Comparing methods with experiment: heat capacity at 300 K

BiB3O6 (C2)
- calculated, r2SCAN+rVV10, quasi-harmonic to first order, at constant pressure, with the electrons' part, if any: 142 J/(K mol BiB3O6)
- measured: 169 J/(mol K) (heat capacity, 323 K)

rock-salt MnO (Fm-3m)
- calculated, a learned potential, quasi-harmonic to first order, at constant pressure, on a structure that the potential relaxed and DFT didn't: 43.2 J/(K mol MnO)
- measured: 45.4 J/(mol K) (heat capacity, 298 K)

fcc Pd
- calculated, LDA: 25.46 J/(K mol Pd)
- calculated, PET-OMAD-S (machine-learned potential): 24.65 J/(K mol Pd)
- calculated, PBE: 25.93 J/(K mol Pd)
- calculated, PBEsol: 25.6 J/(K mol Pd)
- calculated, r²SCAN: 25.6 J/(K mol Pd)
- measured: 25.5 J/(mol K) (heat capacity, fcc)
- measured: 26 J/(mol K) (heat capacity, 300 K)

β-FeB (Pnma)
- calculated, r2SCAN, quasi-harmonic to first order, at constant pressure, with the electrons' part, if any: 36.8 J/(K mol FeB)
- measured: 50.21 J/(mol K) (heat capacity, 298.15 K)

MgCu2 (Fd-3m)
- calculated, PET-OMAD-S (machine-learned potential): 72.09 J/(K mol MgCu2)
- calculated, PBEsol: 72.48 J/(K mol MgCu2)
- measured: 73.41 J/(mol K) (heat capacity, 290 to 373 K, mean over 17-100 C)
- measured: 73.47 J/(mol K) (heat capacity, 291 to 373 K, mean over 18-100 C)
- measured: 72 J/(mol K) (heat capacity, 298 K)

zinc-blende BN
- calculated, r2SCAN, quasi-harmonic to first order, at constant pressure, with the electrons' part, if any: 16.2 J/(K mol BN)
- calculated, PBEsol: 16.22 J/(K mol BN)
- calculated, r²SCAN: 15.96 J/(K mol BN)
- calculated, LDA: 15.74 J/(K mol BN)
- calculated, PBE: 16.56 J/(K mol BN)
- measured: 15.6 J/(mol K) (heat capacity, cubic)
- measured: 16.03 J/(mol K) (heat capacity, c-BN (zincblende), 300 K)
- measured: 16.6 J/(mol K) (heat capacity, cubic (β))
- measured: 15 J/(mol K) (heat capacity, zinc blende, 300 K, approximate)

rhombohedral Al4C3 (R-3m)
- calculated, r²SCAN: 116.2 J/(K mol Al4C3)
- calculated, PBEsol: 117 J/(K mol Al4C3)
- calculated, first-order quasi-harmonic phonons in HSE06 (with r2SCAN's k-mesh correction): 115.5 J/(K mol Al4C3)
- calculated, PET-OMAD-S (machine-learned potential): 118.4 J/(K mol Al4C3)
- measured: 116.1 J/(mol K) (heat capacity, 298.15 K)

hexagonal BN
- calculated, r2SCAN+rVV10: 19.8 J/(K mol BN)
- measured: 19.92 J/(mol K) (heat capacity, h-BN, 300 K)
- measured: 19.7 J/(mol K) (heat capacity, 298.15 K, evaluated compilation)
- measured: 19.85 J/(mol K) (heat capacity, h-BN, graphite-like hexagonal, 298.15 K, adiabatic calorimetry)
- measured: 19.7 J/(mol K) (heat capacity, hexagonal, ceramic, 298 K)

2H-NbSe2 (P63/mmc)
- calculated, r2SCAN+rVV10: 71.1 J/(K mol NbSe2)
- measured: 73.52 J/(mol K) (heat capacity, 298.15 K)

α-SrSiO3 (C2/c)
- calculated, r²SCAN: 88.5 J/(K mol SrSiO3)
- measured: 88.5 J/(mol K) (heat capacity, 298 K)

antifluorite Mg2Sn (Fm-3m)
- calculated, PBEsol: 72.33 J/(K mol Mg2Sn)
- calculated, PET-OMAD-S (machine-learned potential): 72.57 J/(K mol Mg2Sn)
- calculated, r²SCAN: 72 J/(K mol Mg2Sn)
- measured: 72.5 J/(mol K) (heat capacity, 300 K)

rock-salt TiN
- calculated, r2SCAN, quasi-harmonic to first order, at constant pressure, with the electrons' part, if any: 37.8 J/(K mol TiN)
- calculated, LDA: 36.54 J/(K mol TiN)
- calculated, PBEsol: 37.24 J/(K mol TiN)
- calculated, first-order quasi-harmonic phonons in HSE06 (with r2SCAN's k-mesh correction): 37.4 J/(K mol TiN)
- calculated, r²SCAN: 37.52 J/(K mol TiN)
- measured: 36.2 J/(mol K) (heat capacity)
- measured: 37.07 J/(mol K) (heat capacity, rock-salt, 298 K)
- measured: 37.1 J/(mol K) (heat capacity, B1, 298.15 K)
- measured: 36.8 J/(mol K) (heat capacity, cubic)

coesite (SiO2)
- calculated, r2SCAN, quasi-harmonic to first order, at constant pressure, with the electrons' part, if any: 44.1 J/(K mol SiO2)
- calculated, PBEsol, quasi-harmonic to first order, at constant pressure, with the electrons' part, if any: 45.3 J/(K mol SiO2)
- calculated, first-order quasi-harmonic phonons in HSE06 (with r2SCAN's k-mesh correction): 44.1 J/(K mol SiO2)
- measured: 43.51 J/(mol K) (heat capacity, coesite, 298 K)
- measured: 42.79 J/(mol K) (heat capacity, coesite, 298 K)
- measured: 45.43 J/(mol K) (heat capacity, coesite, 298 K)
- measured: 10.75 cal/(mol K) (heat capacity, coesite, 298 K)

AlB2-type MnB2
- calculated, r2SCAN, quasi-harmonic to first order, at constant pressure, with the electrons' part, if any: 48.9 J/(K mol MnB2)
- calculated, r²SCAN: 48.9 J/(K mol MnB2)
- measured: 53.6 J/(mol K) (heat capacity, hexagonal, 298.15 K)

2H-WS2 (P63/mmc)
- calculated, r2SCAN+rVV10: 63.3 J/(K mol WS2)
- calculated, r2SCAN+rVV10, quasi-harmonic to first order, at constant pressure, with the electrons' part, if any: 63.3 J/(K mol WS2)
- measured: 63.5 J/(mol K) (heat capacity, C7, 298.15 K)

NiAs-type CoSb (P63/mmc)
- calculated, PET-OMAD-S (machine-learned potential): 47.64 J/(K mol CoSb)
- calculated, PBEsol: 48.72 J/(K mol CoSb)
- measured: 51.2 J/(mol K) (heat capacity, 290 to 373 K, mean over 17-100 C)